Values from experiment

CeB6 (simple cubic hexaboride, Pm-3m, Z = 1, single crystal, lattice parameter measurement on grown crystals) by measurement -> cell volume 70.55 Å³